Ionization energy
- No: 6.63 eV
- Tc: 7.12 eV
- Zr: 6.63 eV
- Pb: 7.42 eV
- La: 5.58 eV
- Sc: 6.56 eV
- N: 14.53 eV
- Au: 9.23 eV
- As: 9.79 eV
- Cu: 7.73 eV